Computed values

calcite-type iron borate
functional: GW (G₀W₀@r2SCAN)
theoretical largest Eg near the Fermi energy: 3.494 eV
theoretical energy separation between the highest filled and lowest empty states: 3.494 eV

coesite (silica)
functional: HSE06
theoretical largest Eg near the Fermi energy: 7.662 eV
theoretical energy separation between the highest filled and lowest empty states: 7.662 eV
measured: SiO2 (phase not stated): band gap = 8.8 eV (approximate value)

pyrochlore lanthanum zirconate, Fe_Zr, 1 in 8
functional: HSE06
theoretical largest Eg near the Fermi energy: 1.365 eV
theoretical energy separation between the highest filled and lowest empty states: 1.365 eV
total spin moment per cell: 4 μB
largest on-site spin moment: 3.532 μB

Cd2SnO4 (Pbam), Re substituting for Sn, 1 in 4
functional: LDA
remark: doubtful: the moment doesn't fit the electron count, so bands are partly filled on this k-mesh
theoretical largest Eg near the Fermi energy: 0.694 eV
theoretical energy separation between the highest filled and lowest empty states: 0.000 eV

SnPbSSe (No. 11), Pbᵢ⁰, 32-atom cell
functional: B3PW91
remark: doubtful
theoretical largest Eg near the Fermi energy: 0.855 eV
theoretical energy separation between the highest filled and lowest empty states: 0.855 eV

Pt4S3Se5, neutral Se vacancy (site 3 of 5) in a sheet, 36-atom cell
functional: HSE06
theoretical largest Eg near the Fermi energy: 0.879 eV
theoretical energy separation between the highest filled and lowest empty states: 0.879 eV

Zn₅Mg₃S₅Te₃ (No. 156), As_S (site 5 of 5), 1 in 15
functional: PBEsol
theoretical largest Eg near the Fermi energy: 0.626 eV
theoretical energy separation between the highest filled and lowest empty states: 0.000 eV

GaIn₇P₇Sb (No. 8), Ga_In⁰ (site 4 of 7), 32-atom cell
functional: r²SCAN
theoretical largest Eg near the Fermi energy: 0.363 eV
theoretical energy separation between the highest filled and lowest empty states: 0.363 eV

Nb₂AlScO₈ (No. 8), Al_Nb⁰ (5-fold site), 36-atom cell
functional: N12-SX
remark: doubtful: a hybrid seldom loses a moment, so this one has probably kept a false state from its start
theoretical largest Eg near the Fermi energy: 2.256 eV
theoretical energy separation between the highest filled and lowest empty states: 1.940 eV
total spin moment per cell: 0.000 μB
largest on-site spin moment: 0.732 μB

Cu₅Sc₅O₁₃ (No. 1)
functional: HSE06
remark: doubtful
theoretical largest Eg near the Fermi energy: 0.598 eV

CsHF (No. 12), v_H⁰, 24-atom cell
functional: HSE06
remark: doubtful: a hybrid seldom loses a moment, so this one has probably kept a false state from its start
theoretical largest Eg near the Fermi energy: 6.471 eV
theoretical energy separation between the highest filled and lowest empty states: 0.000 eV
total spin moment per cell: 0.000 μB
largest on-site spin moment: 0.000 μB

SnCdCu₂S₂Se₂ (No. 5), Pb_Sn, 1 in 4
functional: HSE06
remark: doubtful
theoretical largest Eg near the Fermi energy: 0.688 eV

RbKAuSb (P21/m)
functional: HSE06
theoretical largest Eg near the Fermi energy: 1.451 eV
theoretical energy separation between the highest filled and lowest empty states: 1.451 eV

wolframite-type MgMoO4 (P2/c), Hf substituting for Mg, 1 in 4
functional: HSE06
theoretical largest Eg near the Fermi energy: 2.219 eV
theoretical energy separation between the highest filled and lowest empty states: 1.238 eV
total spin moment per cell: 2 μB
largest on-site spin moment: 0.573 μB
measured: MgMoO4 (C2/m): optical gap = 4.97 eV (the energy at which the edge's Urbach tails converge, from 100 to 500 K, by optical absorption, on a single crystal)

IrNiSr₃O₆ (No. 167), Irᵢ⁰, 44-atom cell
functional: HSE03
theoretical largest Eg near the Fermi energy: 1.396 eV
theoretical energy separation between the highest filled and lowest empty states: 0.119 eV
total spin moment per cell: 11 μB
largest on-site spin moment: 1.724 μB

RuAgF6 (P-31c), Fe substituting for Ru, 1 in 6
functional: PBEsol
theoretical largest Eg near the Fermi energy: 0.570 eV
theoretical energy separation between the highest filled and lowest empty states: 0.570 eV